First-principles data

| Formula | Space group | System | Method | Remark | Result | lab value |
|---|---|---|---|---|---|---|
| hexagonal RbBrF2 | No. 194 | - | LDA | - | mean clamped-ion dielectric constant 2.316; n_avg (long-wavelength limit, mean over directions) 1.522; optical anisotropy Δn (n_e − n_o) 0.197 | - |
| trigonal InSrCsI6 | No. 149 | - | r²SCAN | - | mean clamped-ion dielectric constant 3.145; n_avg (long-wavelength limit, mean over directions) 1.773 | - |
| tetragonal SnCdLi2S4 | No. 121 | under biaxial strain of -3% in the (001) plane | r2SCAN+D3(BJ) | - | mean clamped-ion dielectric constant 4.654; n_avg (long-wavelength limit, mean over directions) 2.157; optical anisotropy Δn (n_e − n_o) -0.065 | - |
| cubic Rh4Ti4AsP3 | No. 215 | - | GGA-PBEsol | doubtful | mean clamped-ion dielectric constant 17.80; n_avg (long-wavelength limit, mean over directions) 4.219 | - |
| monoclinic HgK2Te2 | No. 12 | - | SG4 | - | mean clamped-ion dielectric constant 4.070; n_avg (long-wavelength limit, mean over directions) 2.018 | - |
| cubic Cs2PoCl6 | No. 225 | - | r²SCAN | - | mean clamped-ion dielectric constant 3.027; n_avg (long-wavelength limit, mean over directions) 1.740; optical anisotropy Δn (n_e − n_o) 0.000 | refractive index = 1.86 (cubic, at 589 nm) |
| tetragonal HgNaSbSe4 | No. 82 | at the lattice parameters of NaHgSbS4 | GAM | doubtful | mean clamped-ion dielectric constant 6.727; n_avg (long-wavelength limit, mean over directions) 2.594 | - |
| monoclinic RhBa4AsBrCl | No. 10 | - | r²SCAN | doubtful | mean clamped-ion dielectric constant 6.417; n_avg (long-wavelength limit, mean over directions) 2.533 | - |
| triclinic GaB4As2P2Sb | No. 1 | - | r²SCAN | - | mean clamped-ion dielectric constant 10.43; n_avg (long-wavelength limit, mean over directions) 3.230 | - |
| zinc-blende ZnSe | - | under an applied pressure of 2 GPa | r2SCAN+D3(BJ) | - | mean clamped-ion dielectric constant 6.370; n_avg (long-wavelength limit, mean over directions) 2.524; optical anisotropy Δn (n_e − n_o) 0.000 | ZnSe (F-43m) at ambient pressure: electronic permittivity = 5.9; ZnSe (cubic, F-43m) at ambient pressure: refractive index = 2.6 (single crystal, at 633 nm) |
| rhombohedral Zn4Cd3S7 | No. 160 | - | GGA-PBEsol | doubtful | mean clamped-ion dielectric constant 6.290; orientation-averaged phonon thermal conductivity at room temperature 7.588 W/mK; in-plane (⊥ c) lattice thermal conductivity at room temperature 8.077 W/mK; κ_L along the c axis at room temperature 6.612 W/mK; Tr(κ_L)/3 at room temperature with zero isotopic mass variance 7.896 W/mK; n_avg (long-wavelength limit, mean over directions) 2.508 | - |
| tetragonal ScCsFr2F6 | No. 87 | - | EV93 | - | mean clamped-ion dielectric constant 2.331; n_avg (long-wavelength limit, mean over directions) 1.527; optical anisotropy Δn (n_e − n_o) 0.006 | - |